Simulation summary

* trigonal Ti10Sn7 (P-31m): r2SCAN Fermi-level density of states g(E_F) in the presence of SOC 0.62 per eV per atom
* (11-1) monoclinic Ag3F8 surface (P21/c), half a plane of F termination above F, Ag, half a plane of F and F: r2SCAN occupied surface-state energy referenced to the valence band top 0.17 eV, tensile surface stress τ averaged over in-plane directions 0.0 N/m
* tetragonal Ba2TeSe2 (I4/mmm), P atom occupying a Se lattice site: r2SCAN+rVV10 with HSE06 band edges N_unpaired (q = +1) 2, N_unpaired (q = 0) 1, N_unpaired (q = -1) 0.00
* MgZrCuAg (F-43m): r2SCAN reflectance trough wavelength 650 nm, reflectivity at the dip 46 %
* orthorhombic TmNiGa2 (Cmcm): r2SCAN plasma energy ħω_p 4.12 eV, Fermi-surface rms average of v_F 5.45 ×10⁵ m/s, ρ·λ 16.7 ×10⁻¹⁶ Ω m², ω_p,min 3.37 eV, largest principal value of ω_p 4.93 eV, resistivity × MFP along the best axis 11.8 ×10⁻¹⁶ Ω m²
* monoclinic SrV3O8 (C2/m): HSE06 largest unsigned sphere-projected magnetic moment among vanadium sites 0.77 μ_B
* orthorhombic MgSbAs (I212121): r2SCAN atomic volume 27.3 Å³/atom
* monoclinic Cu(IO3)2 (P21/m): HSE06 largest unsigned sphere-projected magnetic moment among copper sites 0.77 μ_B
* amorphous Si59Zn23Y11Na7 oxide: r2SCAN+rVV10 (remark: a learned potential made the glass) ρ 3.181 g/cc, Young's modulus (Y) 68.444 GPa, ⟨CN_cation⟩ 4.377, average nearest-neighbor bond length 1.887 Å, formation energy E_f -2.786 eV atom⁻¹
* tetragonal Y2RhAl4Ge2 (I4/mmm): SevenNet-0 (machine-learned potential) B_0 88 GPa
* orthorhombic YScMg (Cmcm): r2SCAN energy width ΔE of the hyperbolic window 0.00 eV, interband ε_2 averaged over 800–2500 nm 31
* rhombohedral AlSiSe (R-3m): r2SCAN+D4 elastic shear modulus 23 GPa, Young's modulus (Y) 57 GPa
* monoclinic GdTa4O12 (Pm): r2SCAN mean Gd Bader volume 13.7 Å3, mean Ta Bader volume 9.1 Å3, mean O Bader volume 14.8 Å3
* a-B0.6Ge0.4O1.7/GaN interface: r2SCAN (remark: a learned potential made the glass) density ρ of the insulating film 2.586 g/cc, high-frequency dielectric constant of the insulator 2.252
* orthorhombic MnPd5 (Amm2): BEEF-vdW calculated VBM–CBM gap 0.00 eV
* CrSnAsO6 (P42nm): r2SCAN+U largest phonon frequency in the Brillouin zone 817 cm⁻¹, ⟨ω_ph⟩ 428 cm⁻¹, Θ_D from the first moment of the phonon DOS 822 K, widest gap in the phonon density of states 61 cm⁻¹, vibrational zero-point energy 79.6 meV atom⁻¹, specific heat c_v at 298 K 0.459 kJ/(kg K)
* tetragonal MnAlSi (P4/nmm): r2SCAN total magnetic moment per atom 0.71 μB/atom
* LaHf2Cd3In6 (C2/m), on the lattice of LaHf2Zn3In6: r2SCAN lowest optical phonon frequency at Γ (imaginary shown as negative) 68.10 cm⁻¹
* Ga6N2P2SbAs (P1): MACE-MPA-0 (machine-learned potential) (remark: without LO-TO splitting) maximum zone-center phonon frequency (no LO-TO splitting) 410 cm⁻¹
* orthorhombic ZnGeN2 (Pna21): r2SCAN (remark: without LO-TO splitting) maximum zone-center phonon frequency (no LO-TO splitting) 785 cm⁻¹ [expt.: highest zone-centre phonon 785.9 cm⁻¹ (single crystal, polarized micro-Raman)]
* orthorhombic CaRh5Sb2 (Immm): r2SCAN mean Ca Bader volume 13.9 Å3, mean Rh Bader volume 18.8 Å3, mean Sb Bader volume 19.1 Å3
* monoclinic CsSbPo2 (P21/c), Ba atom occupying a Cs lattice site, at the chemical potential limit most favorable to the defect: r2SCAN+rVV10 with HSE06 band edges E_f(q = +1, E_F = E_VBM) -0.06 eV, E_f(q = 0, E_F = E_VBM) 0.68 eV, E_f(q = -1, E_F = E_VBM) 1.77 eV
* Fe2BiSbO8 (Immm): PBEsol lowest optical phonon frequency at Γ (imaginary shown as negative) 30.27 cm⁻¹
* Ti6O (P-31c): anisotropic Eliashberg theory in r2SCAN superconducting transition temperature from anisotropic Eliashberg theory in r2SCAN, including any correction for spin-orbit coupling 1.6 K